## Eu2Cu6P5 [I4/mmm, tetragonal]
r2SCAN results
heat capacity Cv at 50 K: 103 J/(mol K)
heat capacity Cv at 100 K: 202 J/(mol K)
heat capacity Cv at 200 K: 278 J/(mol K)
heat capacity Cv at 298 K: 302 J/(mol K)
heat capacity Cv at 600 K: 318 J/(mol K)
heat capacity Cv at 1000 K: 322 J/(mol K)

## Nb2Ir2GaSb [I-42d, tetragonal]
r2SCAN results
heat capacity Cv at 50 K: 35.4 J/(mol K)
heat capacity Cv at 100 K: 91.8 J/(mol K)
heat capacity Cv at 200 K: 130.8 J/(mol K)
heat capacity Cv at 298 K: 140.4 J/(mol K)
heat capacity Cv at 600 K: 147.6 J/(mol K)
heat capacity Cv at 1000 K: 148.8 J/(mol K)

## KSbSeS [P-1, triclinic]
r2SCAN+rVV10 results
heat capacity Cv at 50 K: 41.6 J/(mol K)
heat capacity Cv at 100 K: 71.2 J/(mol K)
heat capacity Cv at 200 K: 90.0 J/(mol K)
heat capacity Cv at 298 K: 95.2 J/(mol K)
heat capacity Cv at 600 K: 98.4 J/(mol K)
heat capacity Cv at 1000 K: 99.2 J/(mol K)

## CuC10N3H9Cl2 [C2, monoclinic]
r2SCAN+rVV10 results
heat capacity Cv at 50 K: 60 J/(mol K)
heat capacity Cv at 100 K: 115 J/(mol K)
heat capacity Cv at 200 K: 188 J/(mol K)
heat capacity Cv at 298 K: 252 J/(mol K)
heat capacity Cv at 600 K: 403 J/(mol K)
heat capacity Cv at 1000 K: 497 J/(mol K)

## wurtz-stannite Ag2CdSiS4
r2SCAN results
heat capacity Cv at 50 K: 67.2 J/(mol K)
heat capacity Cv at 100 K: 112.8 J/(mol K)
heat capacity Cv at 200 K: 160.0 J/(mol K)
heat capacity Cv at 298 K: 178.4 J/(mol K)
heat capacity Cv at 600 K: 193.6 J/(mol K)
heat capacity Cv at 1000 K: 197.6 J/(mol K)

## NiSO4 [Cmcm, orthorhombic]
r2SCAN+U results
heat capacity Cv at 50 K: 10.8 J/(mol K)
heat capacity Cv at 100 K: 37.2 J/(mol K)
heat capacity Cv at 200 K: 73.8 J/(mol K)
heat capacity Cv at 298 K: 96.0 J/(mol K)
heat capacity Cv at 600 K: 127.8 J/(mol K)
heat capacity Cv at 1000 K: 140.4 J/(mol K)
experimental value: heat capacity = 97.62 J/(mol K) (298.15 K, low-temperature calorimetry by Weller)

## SrTeO4 [Pbcn, orthorhombic]
r2SCAN results
heat capacity Cv at 50 K: 22.2 J/(mol K)
heat capacity Cv at 100 K: 51.6 J/(mol K)
heat capacity Cv at 200 K: 90.6 J/(mol K)
heat capacity Cv at 298 K: 112.8 J/(mol K)
heat capacity Cv at 600 K: 138.0 J/(mol K)
heat capacity Cv at 1000 K: 145.2 J/(mol K)

## NdNbO4 [C2/c]
r2SCAN results
heat capacity Cv at 50 K: 19.2 J/(mol K)
heat capacity Cv at 100 K: 51.6 J/(mol K)
heat capacity Cv at 200 K: 93.0 J/(mol K)
heat capacity Cv at 298 K: 115.2 J/(mol K)
heat capacity Cv at 600 K: 138.6 J/(mol K)
heat capacity Cv at 1000 K: 145.2 J/(mol K)

## Li2ZrN2 [P-3m1, trigonal]
r2SCAN results
heat capacity Cv at 50 K: 6.5 J/(mol K)
heat capacity Cv at 100 K: 23.0 J/(mol K)
heat capacity Cv at 200 K: 63.5 J/(mol K)
heat capacity Cv at 298 K: 88.5 J/(mol K)
heat capacity Cv at 600 K: 114.0 J/(mol K)
heat capacity Cv at 1000 K: 120.5 J/(mol K)

## Zr2CuGe4 [Cmcm, orthorhombic]
r2SCAN results
heat capacity Cv at 50 K: 41.3 J/(mol K)
heat capacity Cv at 100 K: 109.2 J/(mol K)
heat capacity Cv at 200 K: 154.0 J/(mol K)
heat capacity Cv at 298 K: 164.5 J/(mol K)
heat capacity Cv at 600 K: 172.2 J/(mol K)
heat capacity Cv at 1000 K: 173.6 J/(mol K)

## BaSm2NiO5 [Immm, orthorhombic]
r2SCAN+U results
heat capacity Cv at 50 K: 43.2 J/(mol K)
heat capacity Cv at 100 K: 98.1 J/(mol K)
heat capacity Cv at 200 K: 162.0 J/(mol K)
heat capacity Cv at 298 K: 189.9 J/(mol K)
heat capacity Cv at 600 K: 214.2 J/(mol K)
heat capacity Cv at 1000 K: 220.5 J/(mol K)

## Ga2GeO4F2 [Pnma]
r2SCAN results
heat capacity Cv at 50 K: 17.1 J/(mol K)
heat capacity Cv at 100 K: 61.2 J/(mol K)
heat capacity Cv at 200 K: 128.7 J/(mol K)
heat capacity Cv at 298 K: 165.6 J/(mol K)
heat capacity Cv at 600 K: 205.2 J/(mol K)
heat capacity Cv at 1000 K: 216.9 J/(mol K)

## BiMg2InO6 [R3, rhombohedral]
r2SCAN results
heat capacity Cv at 50 K: 22 J/(mol K)
heat capacity Cv at 100 K: 67 J/(mol K)
heat capacity Cv at 200 K: 149 J/(mol K)
heat capacity Cv at 298 K: 192 J/(mol K)
heat capacity Cv at 600 K: 232 J/(mol K)
heat capacity Cv at 1000 K: 243 J/(mol K)

## Rb2CuTaS4 [Fddd, orthorhombic]
r2SCAN+rVV10 results
heat capacity Cv at 50 K: 79.2 J/(mol K)
heat capacity Cv at 100 K: 128.8 J/(mol K)
heat capacity Cv at 200 K: 169.6 J/(mol K)
heat capacity Cv at 298 K: 184.0 J/(mol K)
heat capacity Cv at 600 K: 195.2 J/(mol K)
heat capacity Cv at 1000 K: 197.6 J/(mol K)

## SrCd2Sb2 [P-3m1]
r2SCAN+rVV10 results
heat capacity Cv at 50 K: 68.0 J/(mol K)
heat capacity Cv at 100 K: 104.0 J/(mol K)
heat capacity Cv at 200 K: 119.0 J/(mol K)
heat capacity Cv at 298 K: 122.0 J/(mol K)
heat capacity Cv at 600 K: 124.0 J/(mol K)
heat capacity Cv at 1000 K: 124.5 J/(mol K)

## YAgTeSe [P21, monoclinic]
r2SCAN+rVV10 results
heat capacity Cv at 50 K: 49.2 J/(mol K)
heat capacity Cv at 100 K: 79.6 J/(mol K)
heat capacity Cv at 200 K: 94.0 J/(mol K)
heat capacity Cv at 298 K: 97.2 J/(mol K)
heat capacity Cv at 600 K: 99.2 J/(mol K)
heat capacity Cv at 1000 K: 99.6 J/(mol K)